trisodium yttrium hexafluoride [#146]; r²SCAN; static dielectric constant 5.2
α-dilithium oxide; PBEsol (remark: without LO-TO splitting); highest zone-center phonon 535 cm-1 [experiment: highest zone-centre phonon = 520 cm⁻¹ (antifluorite, powder, Raman spectroscopy)]
InRu2W [#225], on the lattice of WRu2Al; PET-MAD-S 1.6 (machine-learned potential); longitudinal speed of sound in a polycrystal 5.596 km/s; transverse speed of sound in a polycrystal 2.386 km/s; elastic Debye temperature 331.5 K
Na2S4Sr2Te [#12]; r²SCAN; magnetic moment 0.00 μB/atom